Calculated properties

crystal, space group, system, theory, remark, result, lab value
Ag2Cd, R-3m, -, DFT-PBEsol, -, calculated band-gap energy 0.0 eV, -
Ti3Tc, Fm-3m, -, DFT (r2SCAN), -, crystal density 6.28 g/cm³; energy of cohesion 5.32 eV/atom; density of states at the Fermi level 1.07 per eV per atom, -
TbNi2CuSi6, Cmcm, -, DFT (r2SCAN), -, ΔHf -0.4 eV/atom, -
CrCoAs, P-62m, -, DFT-PBE, -, magnetic moment per atom 0.3 μB per atom, -
wurtzite ZnTe, -, -, DFT-PBEsol, -, lowest zone-center optical phonon frequency (negative if imaginary) 39.59 1/cm; lattice thermal conductivity (κxx + κyy + κzz)/3 at 300 K 18.24 W m-1 K-1; phonon thermal conductivity perpendicular to the c-axis at 300 K 18.19 W m-1 K-1; phonon thermal conductivity along the c-axis at 300 K 18.33 W m-1 K-1; orientation-averaged phonon thermal conductivity at 300 K for isotopically pure material 18.94 W m-1 K-1, "ZnTe (F-43m): thermal conductivity = 0.18 W/(cm K), or 18 W/(m K) (300 K, lattice part), thermal conductivity = 18 W/(m K) (300 K); ZnTe (cubic, F-43m): thermal conductivity = 0.18 W/(cm K) (300 K)"
TiNbGe2Si2, C2, "(100) slab, 4.3 Å film", DFT-PBE, "doubtful: the k-mesh, or the interpolation on it, may be too coarse", density of states within about 0.2 eV of the Fermi energy 0.516 states/eV per atom, -
LiFeAs, P4/nmm, "(100) slab, 5.7 Å film", revPBE, -, work function 3.7 eV, -
SrPo6Te2, P4/nmm, -, DFT (r2SCAN), -, "minimum ħω_p over polarizations 0.10 eV; α_sol (flat surface) 11 %; negative of the ratio of the real to the imaginary part of the permittivity at 350 nm 2.70; optical reflectivity at a wavelength of 350 nm 75 %; T_vis (daylight, 10 nm thick film) 40 %; ΔR between polarizations at 350 nm 4 points", -